In3La [Pm-3m, No. 221] | PET-OMAD-S (machine-learned potential) | bulk modulus B 58 GPa
HfZrCN [P3m1] | PBEsol | bulk modulus B 249 GPa
UOs2B2 [I4/mmm] | r²SCAN | bulk modulus B 108 GPa
Hf2TiNbN4 [I-4m2] | SevenNet-l3i5 (machine-learned potential) | bulk modulus B 270 GPa
As2LiLuMg [P3m1, No. 156] | r²SCAN | bulk modulus B 66 GPa
O12Sc6Te [R-3, No. 148] | r²SCAN | bulk modulus B 178 GPa
NaTcO4 [I-42m] | r²SCAN | bulk modulus B 25 GPa
CaGeHSc [P-6m2, No. 187] | PET-OMAD-S (machine-learned potential) | bulk modulus B 56 GPa
Ag4BaSe2Te [Cmcm, No. 63] | r2SCAN+rVV10 | bulk modulus B 54 GPa
beta-Li3Sb | PBEsol | bulk modulus B 34 GPa
half-Heusler LuNiSb [F-43m, No. 216] | PET-OMAD-S (machine-learned potential) | bulk modulus B 107 GPa
CuSi2V [P4/nmm, No. 129] | r²SCAN | bulk modulus B 169 GPa
Al2Ru [I4/mmm, No. 139] | PBEsol | bulk modulus B 179 GPa
Mo2FeB2 [P4/mbm] | r²SCAN | bulk modulus B 288 GPa
Ti2PS [P63/mmc] | PBE | bulk modulus B 128 GPa
AuGa2 [Fm-3m] | r²SCAN | bulk modulus B 85 GPa
BaHgPt [P63/mmc, No. 194] | r2SCAN+rVV10 | bulk modulus B 56 GPa
AuNiSb2 [P-3m1, No. 164] | r²SCAN | bulk modulus B 103 GPa
Al4As3P [P-43m, No. 215] | PET-OMat-S+D3(BJ) (machine-learned potential) | bulk modulus B 76 GPa
rock-salt ClK [Fm-3m, No. 225] | PBEsol | bulk modulus B 19 GPa; vs experimental value: bulk modulus 17.4 GPa (ultrasonic)
Be3FeTc2 [P63/mmc, No. 194], ISPIN = 1 | r²SCAN | bulk modulus B 244 GPa
NbP [P-6m2, No. 187] | PBEsol | bulk modulus B 199 GPa; vs experimental value: NbP (I41md): bulk modulus 207 GPa (synchrotron XRD in a diamond anvil cell)
Rb3WO3F3 [R3] | r2SCAN+rVV10 | bulk modulus B 39 GPa
AuIn6Pd4 [P4/mmm, No. 123] | PBE | bulk modulus B 86 GPa
ClCsI2Sr [Pnma, No. 62] | r2SCAN+rVV10 | bulk modulus B 18 GPa
GeSi3 [R3m] | PBEsol | bulk modulus B 88 GPa
CsBa4Au3Sb2 [R3m] | r2SCAN+rVV10 | bulk modulus B 31 GPa
rock-salt CaO [Fm-3m, No. 225], 8 GPa | PBEsol | bulk modulus B 150 GPa; vs experimental value: CaO (Fm-3m) at ambient pressure: bulk modulus 105.9 GPa (polycrystal, 298 K, adiabatic)
GaBNAs [P-6m2], -1% biaxial strain in the (0001) plane | PBE+D3(BJ) | bulk modulus B 82 GPa
Li2O6SnTe [Pnn2, No. 34] | r²SCAN | bulk modulus B 111 GPa
MgO2Zn [P4/mmm, No. 123] | PET-OMAD-S (machine-learned potential) | bulk modulus B 176 GPa
rock-salt SrTe, (110) in-plane biaxial strain of -1.2% | PBEsol | bulk modulus B 38 GPa; vs experimental value: SrTe (Fm-3m): bulk modulus 40 GPa (powder, high-pressure X-ray diffraction)